Calculated properties

## Gd2GeCl2 (P-3m1)
r²SCAN+rVV10 results
maximum on-site magnetic moment: 7.03 μ_B
magnetization: 0.00 T
energy change from FM to the most stable non-FM ordering: -14 meV per magnetic atom

## KSbS2 (C2/c)
r²SCAN+rVV10 results
static εr: 15

## Th-Pd compound ThPd3 (P6_3/mmc)
r²SCAN results
magnetic moment per atom: 0.0 μ_B/atom

## SrMn2AsF3 (I-4m2)
r²SCAN results
volume per atom: 17 Å³ per atom

## silver rhodium chloride Ag3RhCl6 (R-3)
r²SCAN results
volume per atom: 23 Å³ per atom

## thallium cobalt oxide TlCoO2 (P2_1/m)
r²SCAN+U results
ρ: 8.18 g/cm3
energy relative to competing phases: 89 meV per atom

## Hf-Pd compound Hf2Pd (I4/mmm)
r²SCAN results
DOS near EF (about ±0.2 eV): 0.588 states/eV per atom
average Fermi velocity: 4.940 10⁵ m/s
intraband plasma frequency ωp (isotropic average): 4.778 eV
ab-plane unscreened plasma frequency: 4.855 eV
c-axis unscreened plasma energy: 4.620 eV
orientationally averaged ρλ figure of merit: 12.11 10⁻¹⁶ Ω m²

## sodium orthosilicate (Na4SiO4) (P-1)
r²SCAN results
ε∞: 2.39
lowest optical phonon frequency: 85 1/cm
highest optical phonon frequency for q → 0 including the nonanalytic term: 976 1/cm
1/ε∞ − 1/ε_0: 0.258

## potassium lithium telluride KLiTe (P4/nmm)
GW (G₀W₀@PBEsol) results
calculated minimum vertical band gap: 3.822 eV

## wurtzite BP (P63mc), +2% biaxial strain in the (0001) plane
HSE results
calculated band gap: 2.0 eV
measured: unstrained BP (F-43m): band gap 2.0 eV (300 K)

## Ag-Cu-Al compound AgCu2Al (P-3m1)
r²SCAN results
enthalpy of formation: 0.0 eV/atom

## SiC: 4H-SiC with 1 C, 1 N and 1 O added, and 2 Si removed, structure e7d3f3
PBEsol results
E − E_start: -14.15 eV

## alpha-tellurium dioxide
r²SCAN results
ρ: 5.86 g/cm3
energy relative to competing phases: -63 meV per atom
cohesive energy per atom: 3.71 eV/atom
measured: density 5.9 g/cm³ (paratellurite, single crystal, 293 K), cohesive energy 3.57 eV per atom (heats of formation)

## Li2Mn5F12 (C2/m)
GGA-PBE results
ρ: 3.42 g/cm3
cohesive energy per atom: 4.34 eV/atom

## ruthenium germanide RuGe (Pm-3m), (110) slab, film thickness 17.0 Å
HSE results
remark: doubtful: the k-mesh, or the interpolation on it, may be too coarse
work function φ: 4.9 eV

## nickel hafnium sulfide Ni3Hf2S2 (R-3m)
r²SCAN results
DOS near EF (about ±0.2 eV): 0.593 states/eV per atom
polycrystalline shear modulus in the Voigt-Reuss-Hill approximation: 62.37 GPa
polycrystalline Young's modulus (Hill): 163.9 GPa
elastic constant C11: 205.6 GPa
elastic constant C12: 92.35 GPa
elastic constant C13: 116.0 GPa

## Pb3ZnGe5O14 (P321)
GGA-PBEsol results
enthalpy of formation: -1.6 eV/atom

## C1b MgAgAs
HSEsol results
calculated smallest valence-to-conduction band separation at the same k-point: 0.13 eV
ρ: 5.67 g/cm3
energy relative to competing phases: 12 meV per atom

## LaGeSi (I-4m2)
linear response in PBEsol results
electron-phonon coupling constant λ: 0.75

## Pt-In compound Pt11In5 (P2/m)
r²SCAN results
enthalpy of formation: -0.5 eV/atom

## Ba2SnBr6 (P-3m1)
r²SCAN+rVV10 results
enthalpy of formation: -1.8 eV/atom

## lanthanum ruthenium phosphide LaRu2P2 (I4/mmm), keeping the LaRu2Si2 lattice
GGA-PBEsol results
average nearest-neighbor distance: 2.556 Å
average distance from the P site to its 4 nearest neighbors: 2.385 Å

## barium hafnium selenide BaHfSe3 (Pnma)
r²SCAN results
ρ: 6.55 g/cm3
cohesive energy per atom: 5.10 eV/atom

## rhodium thallium sulfide Rh3Tl2S2 (R-3m)
r²SCAN+rVV10 results
ρ: 10.06 g/cm3
cohesive energy per atom: 4.46 eV/atom
DOS at EF: 0.56 per eV per atom

## V2TeO6 (C2/c)
r²SCAN+rVV10 results
energy relative to competing phases: 48 meV per atom

## lithium nickel manganese fluoride Li3NiMn2F12 (I4_1md)
r²SCAN+U results
remark: the magnetic order is undecided
maximum on-site magnetic moment: 3.29 μ_B
magnetization: 0.00 T
energy change from FM to the most stable non-FM ordering: -8.5 meV per magnetic atom

## Li3AgTe4F20 (I-4)
r²SCAN+D4 results
ρ: 4.33 g/cm3
energy relative to competing phases: 10 meV per atom

## Gd-Ga compound GdGa2 (I4_1/amd)
r²SCAN results
ρ: 7.72 g/cm3
energy relative to competing phases: 14 meV per atom
cohesive energy per atom: 3.96 eV/atom
DOS at EF: 0.51 per eV per atom

## MoRh2Al2Ge3 (P-1), wavelength: 633, thickness: 10
r²SCAN, from the optical spectrum results
ħω_p (Drude): 1.60 eV

## Ni-Be compound NiBe3 (Pm-3m)
GGA-PBE results
ρ: 4.18 g/cm3
energy relative to competing phases: 39 meV per atom
cohesive energy per atom: 4.25 eV/atom
DOS at EF: 0.32 per eV per atom

## sodium gold selenide NaAuSe (Cmcm)
r²SCAN results
ρ: 6.57 g/cm3
cohesive energy per atom: 3.06 eV/atom

## indium arsenide (InAs) (P6_3/mmc)
PET-OMat-S (machine-learned potential) results
lowest zone-center optical phonon frequency (negative if imaginary): 62.88 1/cm